Crystal	Space group	System	Method	Result	experiment
AlBr3	C2/m	-	r²SCAN	volume per atom 28.6 Å³ per atom	AlBr3 (P21/c): volume = 34.16 Å³/atom (293 K, diffraction)
rhombohedral Ni<sub>2</sub>CuAl<sub>5</sub>	R3m	-	r²SCAN	D<sub>calc</sub> 4.55 g/cm^3; cohesive energy of the solid 4.35 eV per atom; N(E<sub>F</sub>) 0.29 per eV per atom	-
paratellurite (tellurium dioxide)	-	-	r2SCAN+rVV10	lowest optic-mode frequency ω<sub>opt</sub>,min 59 cm-1; max. Gamma-point phonon frequency (incl. LO/TO splitting) 800 cm-1; total hyperbolic bandwidth 281 cm-1	-
cubic RhAsTe	P2<sub>1</sub>3	-	r²SCAN	ΔE<sub>f</sub> -0.56 eV per atom	-
orthorhombic tin diiodide	Pnma	-	r2SCAN, of the electrons alone, at long wavelengths	birefringence 0.301; refractive index n 2.580	-
rhombohedral ordered ZnSe<sub>0.5</sub>Te<sub>0.5</sub>	R3m	biaxial ε<sub>∥</sub> = +0.5% in (0001) ∥ {111}_cubic	DFT-LDA	calculated largest spacing between adjacent energy levels near the Fermi level 0.388 eV; calculated energy gap between occupied and unoccupied states 0.388 eV	unstrained ZnSe0.5Te0.5 (alloy, F-43m): band gap = 2.3 eV
tetragonal BaZnAsH	P4/nmm	-	r²SCAN	volume per atom 21.3 Å³ per atom	-
spinel zinc gallate	-	-	a calculation of effective masses (r2SCAN on HSE06's structure, without spin-orbit coupling)	m<sub>h</sub>* along the lightest direction 2.07 mₑ; largest principal effective mass of holes 2.07 mₑ; energy separation to the next band at the valence band maximum 0.37 eV; minimum energy separation to the next conduction band for states near the CBM 3.54 eV; smallest energy separation to the next band among states near the valence band maximum 0.00 eV; absolute CBM offset between spin channels 0.00 eV	-